Calculated properties

[GGA-PBEsol] tetragonal NbYO4 (space group I4_1/a), -2% biaxial strain in the (001) plane: volume = 11.8 Å³ per atom; vs observed: unstrained NbYO4 (C2/c): volume 12.22 Å³/atom (diffraction)
[rVV10] C6H13ClN2 (space group Cmc2_1): electron effective mass = 1.37 electron masses